With r²SCAN shifted to the HSE06 gap, we obtain for Ca2Ag5F12 [P-1] a theoretical onset above band gap of 0.09 eV, an onset of direct absorption at 10 per μm of 1.84 eV and an efficiency of an ideal solar cell 0.5 μm thick by direct absorption of 25.2 %. Calculations on CsZn4(BO3)3 [P2/c, no. 13] with DFT (r2SCAN) yield a highest phonon frequency of 1448 cm-1, a highest longitudinal phonon frequency at gamma of 1448 cm-1, a mean phonon frequency of 469 cm-1, a Debye temperature of the mean phonon frequency of 899 K, a widest phonon gap of 195 cm-1 and a zero point energy of 87.2 meV/atom. With r²SCAN with HSE06 band edges, we obtain for a Pr-on-K substitution (Pr<sub>K</sub>) in KBOF<sub>2</sub> [No. 14] (at (0.35, 0.72, 0.85) on a 4e lattice site) (remark: further charges may be stable) a zero phonon line (hole capture at charge +1) of 5.37 eV, a relaxation energy (hole capture at charge +1) of 1.36 eV, a mean phonon energy (hole capture at charge +1) of 72 meV, a lower bound on the Huang Rhys factor (hole capture at charge +1) of 19.0, a classical barrier to nonradiative capture (hole capture at charge +1) of 2.94 eV and an emission peak if radiative (hole capture at charge +1) of 4.01 eV. Calculations on holes in Ca3AlN3 [P21/c] with HSE06+SOC yield a Seebeck coefficient at 300 K (doping 1e+18 per cm³) of 740 μV/K, a Seebeck coefficient at 300 K (doping 1e+19 per cm³) of 542 μV/K, a Seebeck coefficient at 300 K (doping 1e+20 per cm³) of 344 μV/K and a Seebeck coefficient at 300 K (doping 1e+21 per cm³) of 152 μV/K. Calculations on K2NiF4-type Ca2GeO4 [I4/mmm] (+1% uniaxial strain along [110]) with hybrid DFT (HSE06) yield a lattice constant a of 3.751 Å, a lattice constant c of 11.68 Å, a density of 4.381 g/cm³, a mean distance to the nearest neighbour of 1.988 Å, a shortest distance from Ca to its first shell of neighbours of 2.264 Å and a longest distance from Ca to its first shell of neighbours of 2.673 Å. As measured, unstrained Ca2GeO4 (K2NiF4 type, I4/mmm) has a = 3.7, c = 11.88 Å (298 K, X-ray powder diffraction) and a density of 4.42 g/cm³ (298 K, X-ray density, X-ray powder diffraction). With r²SCAN+rVV10, we obtain for C<sub>3</sub>H<sub>4</sub>N<sub>4</sub>Na<sub>2</sub>O<sub>7</sub> [No. 15] an elastic constant (C44) of 4.1 GPa, an elastic constant (C55) of 25.5 GPa, an elastic constant (C66) of 8.4 GPa, an elastic constant (C15) of -10.0 GPa, an elastic constant (C25) of -1.7 GPa and an elastic constant (C35) of -8.0 GPa. With DFT (r2SCAN), we obtain for Ca<sub>2</sub>ZrTiO<sub>6</sub> (calcium zirconium titanium oxide) [No. 14] an elastic constant (C44) of 108 GPa, an elastic constant (C55) of 93.1 GPa, an elastic constant (C66) of 104 GPa, an elastic constant (C15) of 1.6 GPa, an elastic constant (C25) of 6.8 GPa and an elastic constant (C35) of -7.6 GPa. Calculations on intermetallic TiNi<sub>14</sub>Zn [No. 123] with r²SCAN+SOC yield an orbital moments (spins along c, Ti) of -0.005 μB and an orbital moments (spins along a, Ti) of -0.007 μB. Calculations on Ag<sub>2</sub>TeF<sub>6</sub> [No. 162] with DFT (r2SCAN) (remark: doubtful: it relaxed to a cell whose proportions differ from the given one's by over 8%) yield a hole mass (harmonic mean over directions) of 0.996 m_e. With DFT-PBEsol, we obtain for intermetallic RhSn<sub>2</sub> [No. 140] (under biaxial strain of -1% in the (001) plane) a lowest optical phonon at the zone centre (negative if imaginary) of 97.57 cm⁻¹. With PET-OMat-S (machine-learned potential), we obtain for CsKNa<sub>2</sub>Te<sub>2</sub> (cesium potassium sodium telluride) [No. 99] (under biaxial strain of +1.2% in the (110) plane) a lowest optical phonon at the zone centre (negative if imaginary) of 45.87 cm⁻¹. With DFT (r2SCAN), we obtain for Zn<sub>2</sub>MnRa<sub>2</sub>As<sub>2</sub>O<sub>2</sub> [No. 139] a field gradient Vzz (Ra) of -5.96 ×10²¹ V/m², a field gradient's asymmetry (Ra) of 0.00, a field gradient Vzz (Mn) of 14.0 ×10²¹ V/m², a field gradient's asymmetry (Mn) of 0.00, a quadrupole coupling size (Mn) of 112 MHz and a highest NQR line (Mn) of 33.5 MHz. Calculations on CsKTl<sub>2</sub>F<sub>4</sub> (cesium potassium thallium fluoride) [No. 10] with r²SCAN shifted to the HSE06 gap yield a refractive index at long wavelengths of 1.75, an electronic permittivity of 3.06, a refractive index at 589 nm of 1.79, a birefringence at long wavelengths of 0.027, a birefringence at 589 nm of 0.037 and a Abbe number of 26. Calculations on NbAg<sub>3</sub>Te<sub>2</sub>S<sub>2</sub> [No. 35] with r²SCAN and r²SCAN+rVV10 (remark: signs depend on the cell's orientation) yield an electrons' part of the Pockels coefficient (r51) of -1.64 pm/V, an electrons' part of the Pockels coefficient (r33) of 1.77 pm/V, an electrons' part of the Pockels coefficient (r13) of -1.44 pm/V, an electrons' part of the Pockels coefficient (r42) of 0.03 pm/V and an electrons' part of the Pockels coefficient (r23) of 0.03 pm/V. Calculations on intermetallic Ca<sub>2</sub>MgZn<sub>3</sub>Ga<sub>4</sub> [No. 115] with DFT (r2SCAN) yield a width of hyperbolic range of 0.00 eV and a mean interband ε2 from 800 to 2500 nm of 19. With a dielectric-dependent hybrid+SOC, we obtain for the β-Al<sub>0.5</sub>In<sub>0.25</sub>Ga<sub>1.25</sub>O<sub>3</sub>–β-Al<sub>0.75</sub>In<sub>0.25</sub>GaO<sub>3</sub> heterointerface, (−201) orientation, at the in-plane lattice constant of β-Al<sub>0.75</sub>Ga<sub>1.25</sub>O<sub>3</sub> (remark: this method failed a lab check: barrier for holes) a hole barrier from the first layer into the second of 0.116 eV. With r²SCAN+U, we obtain for AuCr(SO4)2 [C2/m, no. 12] a quadrupole coupling size (S) of 2.98 MHz and a highest NQR line (S) of 1.61 MHz. With hybrid DFT (HSE06), we obtain for LiAlSe2 [R3m] a theoretical band gap of 1.73 eV. When LiAlSe2 (Pna21) is measured, the band gap is 3.6 eV (powder, optical band gap). Calculations on SnCdSSe [No. 187] with DFT-PBEsol yield an elastic constant C44 of 15.24 GPa, a Poisson's ratio (Hill average) of 0.369, a longitudinal speed of sound in a polycrystal of 3.850 km/s, a transverse speed of sound in a polycrystal of 1.754 km/s and an elastic Debye temperature of 206.0 K. Calculations on TaNb4Cd5 [Amm2] with r²SCAN with the coupling to phonons yield a Sommerfeld coefficient γ in r2SCAN of 27.12 mJ/(mol K²). Calculations on Sr3PSb [Pmmn] with DFT-PBEsol yield a mean electron mass of 0.43 m_e. Calculations on beta-GaSe [No. 194] with r²SCAN+D4 yield a barrier to sliding of 1.12 meV/Å² and a barrier to sliding, at the harder gap if there are two of 1.12 meV/Å². Calculations on Ni<sub>3</sub>PtSi<sub>2</sub> (nickel platinum silicide) [No. 99] with hybrid DFT (HSE06) yield a theoretical band gap of 0.00 eV. Calculations on K3AmO4 [P2/c] with DFT (r2SCAN) yield a mean Bader charge (K) of 0.82 e, a mean Bader charge (Am) of 2.35 e and a mean Bader charge (O) of -1.21 e.